First-principles data

K2NaLiSSe in Pmm2 | DFT-PBEsol | ε(0) 10.3
RbCu2TaSe4 (rubidium copper tantalum selenide) in Ama2 | r2SCAN+rVV10 | ε(0) 7.8
eveite (Mn2(AsO4)(OH)) | r2SCAN+U and HSE06 | ε(0) 7.2
SrIn2O4 in Pnma | DFT-r2SCAN | ε(0) 13.3 [experiment: static permittivity 11.2 (polycrystal, infrared reflectivity)]
FeGeSbO6 in P42nm | r2SCAN+U and HSE06 | ε(0) 14.1
LiZn2ScO4 in I-42m | DFT-PBEsol | ε(0) 8.3
Sr2Cu3O5 (strontium copper oxide) in Cmmm | PBEsol+U | ε(0) 14.7
HfSn2C3 (hafnium tin carbide) in P3m1 | DFT-PBEsol | ε(0) 15.3
Ti2O(PO4)2 in P-1 | DFT-r2SCAN | ε(0) 9.0
MnCrO4 in Cmcm | r2SCAN+U and HSE06 | ε(0) 9.4
BaIn2O4 (barium indium oxide) in Fd-3m, at p = 1.5 GPa | DFT-r2SCAN | ε(0) 10.4
rock-salt lead monotelluride in Fm-3m | DFT (LDA) | ε(0) 193.0 [experiment: static permittivity 400]
BaCdOSe in P6_3mc, under biaxial strain of -0.75% in the (0001) plane | DFT-r2SCAN | ε(0) 10.9
Cu3VS3Se in R3m, under uniaxial strain of +1.5% in the [11-20] direction | DFT-r2SCAN | ε(0) 7.4
MgGe2O5 in Cmcm | DFT-r2SCAN | ε(0) 12.0
Tb2Ti2O5S2 in I4/mmm | DFT-r2SCAN | ε(0) 35.9
LiGeNbO5 in Pnma | DFT-r2SCAN | ε(0) 12.6
BeHF in I2_12_12_1, under biaxial strain of -3% in the (100) plane | DFT-r2SCAN | ε(0) 3.6
NiAs-type magnesium telluride in P6_3/mmc | HSEsol | ε(0) 17.7 [experiment: MgTe (β, wurtzite, P63mc): static permittivity 6.1]
discandium trisulfide (Sc2S3) in Fddd | DFT-r2SCAN | ε(0) 19.5
Ba2OTe in P4/nmm, +3% shear strain between [001] and [100] | DFT-r2SCAN | ε(0) 15.9
TaRhGe in F-43m | DFT-r2SCAN | ε(0) 25.0
Pr5As2O10Cl in C2/m | DFT-r2SCAN | ε(0) 20.9
tetragonal perovskite TiSnO3 | DFT-r2SCAN | ε(0) 57.7
YHfTaO6 (yttrium hafnium tantalum oxide) in P-31c | DFT-PBEsol | ε(0) 23.7
ZnIn2TiO6 (zinc indium titanium oxide) in R3 | DFT-r2SCAN | ε(0) 20.4
La3CuHfS7 (lanthanum copper hafnium sulfide) in P6_3 | DFT-r2SCAN (remark: doubtful: it relaxed to a cell whose proportions differ from the given one's by over 8%) | ε(0) 14.9
CaLa3Co2O8 (calcium lanthanum cobalt oxide) in Cm | r2SCAN+U and HSE06 | ε(0) 28.6
CuCd2GaSe4 in I-42m | r2SCAN and r2SCAN+rVV10 | ε(0) 11.2
ordered Hf0.75Zr0.25O2 in P-4m2, under biaxial strain of -2% in the (110) plane | DFT-PBEsol | ε(0) 37.8
beta-NaFeO2-type zinc germanium dinitride, under biaxial strain of +2.25% in the (001) plane | DFT-r2SCAN | ε(0) 10.7
LaLu3Te4F4 in Imm2 | DFT-PBEsol (remark: doubtful) | ε(0) 24.9